tetragonal CoGa$_2$ (I4/mmm, #139) by r²SCAN => average net Bader charge per Co atom -0.50 e, average net Bader charge per Ga atom 0.25 e
wurtzite gallium mononitride (P6$_3$mc, #186), +2.25% [1$\bar{1}$00]/[11$\bar{2}$0] shear strain by r²SCAN (remark: without LO-TO splitting) => maximum zone-center phonon frequency (no LO-TO splitting) 697 1/cm [measured: unstrained GaN (P63mc): highest zone-centre phonon 692 cm⁻¹ (300 K, inelastic x-ray scattering)]
orthorhombic Ag$_5$In$_2$Sr (Immm, #71) by r²SCAN => average net Bader charge per Sr atom 1.42 e, average net Bader charge per Ag atom -0.34 e, average net Bader charge per In atom 0.15 e
monoclinic CaO$_6$Si$_2$V (C2/c, #15), at 600 kelvin by r2SCAN+U => median phonon MFP for thermal transport 8.4 nm, median speed of heat-carrying phonons 3.7 km/s, median lifetime of heat-carrying phonons 2.2 ps
orthorhombic Ba$_2$Sn (Pnma, #62), indium-on-tin substitution (In$_{Sn}$) by DD-RSH-CAM => trap level E$_t$ − E$_v$ (0/−) 0.19 eV, trap depth E$_c$ − E$_t$ (0/−) 0.05 eV
2H-MoSe2 (P63/mmc), on the r2SCAN+rVV10 structure by HSE06 with spin-orbit coupling => calculated direct band gap 1.73 eV [measured: smallest direct gap 1.55 eV (single crystal, 300 K, A exciton transition energy, exciton binding not added, piezoreflectance)]
hexagonal Mn$_2$Tm (P6$_3$/mmc, #194) by r²SCAN => net magnetic moment excluding 4f moments 0.00 μB per formula unit
rhombohedral AcB$_4$Ga$_3$O$_{12}$ (R32, #155) by r²SCAN => E_above_hull 34 meV/atom, E$_{coh}$ per atom 6.12 eV per atom, crystallographic density D$_x$ 5.51 g/cm^3, formation enthalpy with spin-orbit coupling -2.577 eV per atom
CaYCuTeSe2 (Cmcm) by r2SCAN+rVV10 => E_above_hull 41 meV/atom, E$_{coh}$ per atom 4.70 eV per atom, crystallographic density D$_x$ 5.25 g/cm^3, formation enthalpy with spin-orbit coupling -1.597 eV per atom
monoclinic FFrO$_2$Se (P2$_1$/m, #11) by r2SCAN shifted to the HSE06 gap => n at 589 nm along the indicatrix axis 23° from the crystallographic c axis 1.57, refractive index at 589 nm in a direction 39° from the a axis 1.65, n$_b$(589 nm) 1.73
ZrRh2Zn (P4/mmm) by r²SCAN => V$_{zz}$(Zr) 2.64 ×10²¹ V/m², Zr quadrupolar asymmetry parameter η$_Q$ 0.00, magnitude of C$_Q$(Zr) 11.2 MHz, frequency of the uppermost Zr NQR line 3.37 MHz, V$_{zz}$(Rh) -7.22 ×10²¹ V/m², Rh quadrupolar asymmetry parameter η$_Q$ 0.00
rhombohedral CPbTh$_2$ (R$\bar{3}$m, #166) by Eliashberg theory (on r2SCAN's linear response, with PBEsol's spin-orbit correction) => γ (r2SCAN, with SOC correction if any) 9.53 mJ/(mol K²), anisotropic Eliashberg T$_c$ (r2SCAN, with any spin-orbit correction) 3.5 K, total EPC strength 0.79, superconducting T$_c$ within the isotropic approximation to Eliashberg theory 3.0 K, intrinsic London penetration depth from r²SCAN, with any correction for spin-orbit coupling 64 nm, ξ$_{clean}$ (r²SCAN, incl. spin-orbit coupling correction, if any) 133 nm